Calculated properties

According to r2SCAN, Mg2Zn2In3 [Cmmm] (remark: metallic, and in good metals electrons carry most of the heat) has a K/μ of 3.77, a speed of sound (longitudinal) of 3.32 km/s, a sound velocity v_T (shear mode) of 1.47 km/s, a Debye velocity of 1.66 km/s, a Debye temperature of 179 K and a lower limit of lattice thermal conductivity of 0.45 W/m-K. According to r2SCAN, Ir1 La1 P1 Rh1 Sn1 [P4/nmm] (remark: metallic, and in good metals electrons carry most of the heat) has a K/μ of 2.20, a speed of sound (longitudinal) of 4.88 km/s, a sound velocity v_T (shear mode) of 2.60 km/s, a Debye velocity of 2.90 km/s, a Debye temperature of 324 K and a lower limit of lattice thermal conductivity of 0.79 W/m-K. At the r2SCAN level, Ba1 In1 Ir1 Zn2 [P4/mmm] (remark: metallic, and in good metals electrons carry most of the heat) shows a K/μ of 2.52, a speed of sound (longitudinal) of 3.84 km/s, a sound velocity v_T (shear mode) of 1.96 km/s, a Debye velocity of 2.19 km/s, a Debye temperature of 224 K and a lower limit of lattice thermal conductivity of 0.51 W/m-K. According to r2SCAN, Au2 Ba1 In2 Sr1 [P-3m1] (remark: metallic, and in good metals electrons carry most of the heat) has a K/μ of 3.23, a speed of sound (longitudinal) of 2.71 km/s, a sound velocity v_T (shear mode) of 1.27 km/s, a Debye velocity of 1.43 km/s, a Debye temperature of 138 K and a lower limit of lattice thermal conductivity of 0.31 W/m-K. According to r2SCAN, B3 Fe1 Ta1 [Cmcm] (remark: metallic, and in good metals electrons carry most of the heat) has a K/μ of 1.27, a speed of sound (longitudinal) of 7.35 km/s, a sound velocity v_T (shear mode) of 4.56 km/s, a Debye velocity of 5.03 km/s, a Debye temperature of 726 K and a lower limit of lattice thermal conductivity of 2.2 W/m-K. At the r2SCAN level, B-type thulia shows a K/μ of 2.18, a speed of sound (longitudinal) of 5.29 km/s, a sound velocity v_T (shear mode) of 2.82 km/s, a Debye velocity of 3.15 km/s, a Debye temperature of 400 K and a lower limit of lattice thermal conductivity of 1.1 W/m-K. Experimentally, Tm2O3 (Ia-3) has a mean speed of sound of 3.03 km/s (polycrystal, 96% dense). Experimentally, Tm2O3 (Mn2O3 type, Ia-3) has a longitudinal speed of sound of 5.008 km/s (polycrystal, 293 K, 96% dense, resonance), a transverse speed of sound of 2.715 km/s (polycrystal, 293 K, 96% dense, resonance) and a Debye temperature of 365.6 K (polycrystal, 293 K, from elastic constants, 96% dense). At the r2SCAN level, Al7 Y3 Zn2 [R-3m] (remark: metallic, and in good metals electrons carry most of the heat) shows a K/μ of 1.36, a speed of sound (longitudinal) of 6.33 km/s, a sound velocity v_T (shear mode) of 3.86 km/s, a Debye velocity of 4.26 km/s, a Debye temperature of 476 K and a lower limit of lattice thermal conductivity of 1.1 W/m-K. At the r2SCAN level, Ag1 F5 Zn1 [P-1] shows a K/μ of 1.29, a speed of sound (longitudinal) of 3.28 km/s, a sound velocity v_T (shear mode) of 2.03 km/s, a Debye velocity of 2.23 km/s, a Debye temperature of 279 K and a lower limit of lattice thermal conductivity of 0.72 W/m-K. According to r2SCAN+rVV10, Ba12 Fe1 S20 Si3 [Pm] has a K/μ of 1.91, a speed of sound (longitudinal) of 4.32 km/s, a sound velocity v_T (shear mode) of 2.40 km/s, a Debye velocity of 2.67 km/s, a Debye temperature of 266 K and a lower limit of lattice thermal conductivity of 0.57 W/m-K. According to r2SCAN+rVV10, Ba1 Ga1 Ir1 Sr1 [R3m] (remark: metallic, and in good metals electrons carry most of the heat) has a K/μ of 3.50, a speed of sound (longitudinal) of 2.50 km/s, a sound velocity v_T (shear mode) of 1.14 km/s, a Debye velocity of 1.28 km/s, a Debye temperature of 118 K and a lower limit of lattice thermal conductivity of 0.25 W/m-K. At the r2SCAN+rVV10 level, SnTe (tin monotelluride) [P6_3/mmc] shows a K/μ of 1.96, a speed of sound (longitudinal) of 3.37 km/s, a sound velocity v_T (shear mode) of 1.85 km/s, a Debye velocity of 2.07 km/s, a Debye temperature of 193 K and a lower limit of lattice thermal conductivity of 0.39 W/m-K. As measured, SnTe (Fm-3m) has a longitudinal speed of sound of 3005 m/s, a transverse speed of sound of 1838 m/s and a mean speed of sound of 2.066 km/s (polycrystal, 295 K, ultrasonic pulse-echo). As measured, SnTe (cubic NaCl, Fm-3m) has a Debye temperature of 175 K (calorimetric, three-dimensional Debye fit, 50 K to room temperature). According to r2SCAN, PtS2 (platinum(IV) sulfide) [Fd-3m] has a K/μ of 1.95, a speed of sound (longitudinal) of 3.82 km/s, a sound velocity v_T (shear mode) of 2.11 km/s, a Debye velocity of 2.35 km/s, a Debye temperature of 254 K and a lower limit of lattice thermal conductivity of 0.59 W/m-K. At the r2SCAN+rVV10 level, Ag1 Ca1 Sb1 [P6_3mc] shows a K/μ of 1.73, a speed of sound (longitudinal) of 4.12 km/s, a sound velocity v_T (shear mode) of 2.35 km/s, a Debye velocity of 2.61 km/s, a Debye temperature of 268 K and a lower limit of lattice thermal conductivity of 0.58 W/m-K. According to r2SCAN+U, Cr4 F11 O1 [P2] has a K/μ of 1.00, a speed of sound (longitudinal) of 5.49 km/s, a sound velocity v_T (shear mode) of 3.60 km/s, a Debye velocity of 3.94 km/s, a Debye temperature of 521 K and a lower limit of lattice thermal conductivity of 1.4 W/m-K. According to r2SCAN+rVV10, Cl6 Cs2 K1 Sm1 [Fm-3m] has a K/μ of 2.33, a speed of sound (longitudinal) of 3.18 km/s, a sound velocity v_T (shear mode) of 1.66 km/s, a Debye velocity of 1.86 km/s, a Debye temperature of 169 K and a lower limit of lattice thermal conductivity of 0.34 W/m-K. At the r2SCAN+rVV10 level, Tl2O (thallous oxide) [R-3m] shows a K/μ of 2.08, a speed of sound (longitudinal) of 2.13 km/s, a sound velocity v_T (shear mode) of 1.15 km/s, a Debye velocity of 1.29 km/s, a Debye temperature of 135 K and a lower limit of lattice thermal conductivity of 0.31 W/m-K.